{"formula": "K3Li2PdF9", "sg": "P-3m1, #164", "xc": "HSE", "computed band gap [eV]": 3.43}
{"formula": "CsVSe2", "sg": "I-42d, #122", "xc": "HSE", "computed band gap [eV]": 1.11}
{"formula": "Cs4CrS4", "sg": "P42/nmc", "xc": "HSE", "computed band gap [eV]": 2.47}
{"formula": "Sb2S2Te", "sg": "R3m", "case": "sheet, 3 layers", "xc": "PBEsol+D3(BJ)", "computed band gap [eV]": 0.00}
{"formula": "Cs4Ge(P2Se6)2", "sg": "Pca21, #29", "case": "geometry optimized at the r²SCAN+rVV10 level", "xc": "B3LYP", "remark": "it relaxed far from the starting structure", "computed band gap [eV]": 2.42, "measured": "Cs4Ge(P2Se6)2 (orthorhombic): band gap = 2.0 eV"}
{"formula": "Ca2RhPtN", "sg": "P4/mmm", "xc": "HSE", "computed band gap [eV]": 0.00}
{"formula": "Fe5Ni6Ga", "sg": "Immm, #71", "xc": "r²SCAN", "computed band gap [eV]": 0.00}
{"formula": "KCdNiCl6", "sg": "C2, #5", "xc": "r2SCAN+U+rVV10", "computed band gap [eV]": 0.54}
{"formula": "Tm2Te4SO14", "sg": "P-1", "xc": "HSE", "remark": "4f levels left out", "computed band gap [eV]": 4.87}
{"formula": "groutite (MnO(OH))", "xc": "HSE", "computed band gap [eV]": 3.16}
{"formula": "MgIr3(SO4)6", "sg": "R3, #146", "xc": "r²SCAN", "computed band gap [eV]": 0.00}
{"formula": "ZnAlON", "sg": "Pmc21, #26", "xc": "HSE", "computed band gap [eV]": 3.43}
{"formula": "Na2Yb2B2TeO10", "sg": "P21/c, #14", "xc": "HSE", "computed band gap [eV]": 4.85}
{"formula": "AgSn2Bi (001)", "sg": "Cmcm, #63", "case": "12.8-Å-thick slab", "xc": "DFT-LDA", "computed band gap [eV]": 0.00}
{"formula": "HgIn2Se4", "sg": "Fd-3m, #227", "xc": "r2SCANh", "computed band gap [eV]": 0.46, "measured": "HgIn2Se4 (I-4): band gap = 1.58 eV (experimental column of Table 2)"}
{"formula": "Li8TeSe3O16", "sg": "P2, #3", "xc": "r²SCAN", "computed band gap [eV]": 2.81}
{"formula": "BaO", "sg": "F-43m, #216", "xc": "LAK", "computed band gap [eV]": 2.52, "measured": "BaO (Fm-3m): band gap = 4.2 eV (single crystal)"}
{"formula": "Ta3Nb4", "sg": "I4/mmm", "case": "-2.4% biaxial strain in the (001) plane, other dimensions held", "xc": "HISS+SOC", "computed band gap [eV]": 0.00}
{"formula": "W2CrSe4Te2", "sg": "P3m1, #156", "case": "uniaxially strained by -3.6% along [0001]", "xc": "HSEsol", "remark": "not the ground state; doubtful", "computed band gap [eV]": 1.14}
{"formula": "SrAuBiSe3 (110)", "sg": "P21/m, #11", "case": "10.8-Å-thick slab", "xc": "HSE", "computed band gap [eV]": 1.11}
{"formula": "Rb2TeBr3Cl3", "sg": "Cm", "xc": "DD-RSH-CAM+SOC", "computed band gap [eV]": 3.72}
{"formula": "Sc2GaAl", "sg": "Fm-3m", "xc": "GGA-PBEsol", "computed band gap [eV]": 0.00}
{"formula": "Cu3Ag3Sn2In2", "sg": "Pm, #6", "xc": "HSE", "computed band gap [eV]": 0.00}
{"formula": "La3Ga2Sn3", "sg": "Cmcm", "xc": "r²SCAN", "computed band gap [eV]": 0.00}